BLYP gives full-Heusler Ni2VSn a V spin moment of 1.22 μ_B.
Experiment gives VMoO5 (P4/n) an ordered moment of 0.41 μB (for V, 2 K, neutron powder diffraction). r²SCAN+D4 gives tetragonal VMoO5 (vanadyl molybdate) (P4/n) a V spin moment of 0.61 μ_B.